Simulation summary

[r2SCAN meta-GGA] SrPbCu2O2Te2 (P3m1): calculated energy band gap = 0.00 eV
[r2SCAN meta-GGA] V3Mn8In (P3m1): calculated energy band gap = 0.00 eV
[HSE06 hybrid DFT] Ba3SiI2 (Fddd): calculated energy band gap = 0.58 eV
[HSE06 hybrid DFT] CuGeO3 (Pmma): calculated energy band gap = 4.18 eV; vs experiment: optical gap = 3.5 eV (roughly, at an unstated temperature, from the absorption edge)
[HSE06 hybrid DFT] ScTa3O6 (P63/mcm): calculated energy band gap = 1.75 eV
[HSE06 hybrid DFT] Mg2RuH4 (Cmcm): calculated energy band gap = 1.63 eV
[ωB97X] C8H18N2Te4 (C2/m): calculated energy band gap = 5.40 eV
[DSH] Sr4SSe3 (P4/mmm): calculated energy band gap = 3.92 eV